Computed values

Crystal; Space group; Case; Method; Remark; Result; lab value
CaGeMn; #129; -; DFT (r2SCAN); -; "direction-averaged coefficient of linear thermal expansion (CLTE) at 300 K 14.1 ppm/°C; average linear CTE (300–1000 K) 14.6 ppm/°C; αL (full QHA, 300 K) 15.0 ppm/°C; electronic part of the thermal expansion -0.1 ppm/°C; mode-averaged Grüneisen parameter ⟨γ⟩ at T = 300 K 1.28; rate of pressure rise with temperature at constant volume at 300 K 2.3 MPa/K"; -
B2CaLi4O6; #58; lithium antisite on the calcium site, in the growth environment that most promotes this defect; r2SCAN with HSE06 band edges; further charges may be stable; defect formation enthalpy with the Fermi energy at midgap -0.02 eV; -
CoGeTa; #129; [001] axis strained by +1.5%, remaining dimensions unchanged; r2SCAN+SOC; -; "density of states within about 0.2 eV of the Fermi energy 0.381 states/eV per atom; strain energy per atom 3.941 meV/atom; axial stress under uniaxial loading (tensile positive) 5.857 GPa"; -
BaMgF4 (barium magnesium fluoride); #36; -; DFT (r2SCAN); -; "one-dimensional rms displacement of Ba atoms at 298 K 0.107 Å; one-dimensional rms displacement of Mg atoms at 298 K 0.085 Å; one-dimensional rms displacement of F atoms at 298 K 0.117 Å"; -
Al2CaNi2; #69; -; r2SCAN-L; -; density of states within about 0.4 eV of the Fermi energy 0.568 states/eV per atom; -
MnNiPd6S8; #10; -; PBEsol+DMFT; -; "largest long-lived d-shell local moment in the paramagnetic state 4.112 μ_B; largest instantaneous d-shell magnetic moment 4.206 μ_B"; -
HfS3SnTe; #156; -; hybrid DFT (HSE06); doubtful: it includes the strain energy of another functional's geometry; formation energy -0.94 eV/atom; -
Ge2IrY; #71; -; DFT (r2SCAN); -; "one-dimensional rms displacement of Y atoms at 298 K 0.081 Å; one-dimensional rms displacement of Ir atoms at 298 K 0.065 Å; one-dimensional rms displacement of Ge atoms at 298 K 0.079 Å"; -
KCoF3; P4/mmm; +1.5% uniaxial strain along [001], other dimensions held; DFT-LDA; -; "density of states within about 0.4 eV of the Fermi energy 0.713 states/eV per atom; largest single-site spin moment (m_max) 2.577 μ_B"; unstrained KCoF3 (P4/mmm): ordered moment 3.33 μB (powder, for Co, neutron diffraction)
NaNiPdO4; Imma; -; hybrid DFT (HSE06); -; largest magnitude of the magnetisation integrated over one Ni-centred atomic sphere 0.93 μ_B; -
C8H4O4Sn; #5; valence-band holes; HSE06 with spin–orbit coupling; The holes are so heavy that they may hop rather than move in bands, which the calculation assumes; "peak τ-scaled power factor σS²/τ at 300 K 9.6 ×10¹⁰ W/(m K² s); peak τ-scaled power factor σS²/τ at 600 K 12 ×10¹⁰ W/(m K² s); peak τ-scaled power factor σS²/τ at 900 K 12 ×10¹⁰ W/(m K² s)"; -
BaGaN(001) surface; #12; outermost layer N, subsurface N and, on the other side, outermost layer Ba, subsurface 2 Ga; DFT (r2SCAN); -; "avg. surface energy γs 0.87 J/m²; mean direction-averaged surface stress (tensile positive) -0.7 N/m"; -
CeCuH4; #40; -; hybrid DFT (HSE06); -; theoretical bandgap energy 0.00 eV; -
FeN; I4/mmm; -; BEEF-vdW; -; average volume per atom 8.7 Å³/atom; FeN (F-43m): volume 9.99 Å³/atom (diffraction)
B2O6Tl3Y; #164; -; DFT (r2SCAN); -; "minimum B–O interatomic distance 1.38 Å; minimum Y–O interatomic distance 2.25 Å; minimum Tl–O interatomic distance 2.85 Å"; -
scheelite strontium tungstate; -; -; RPBE; -; ω_max(Γ) with LO-TO splitting 891 1/cm; -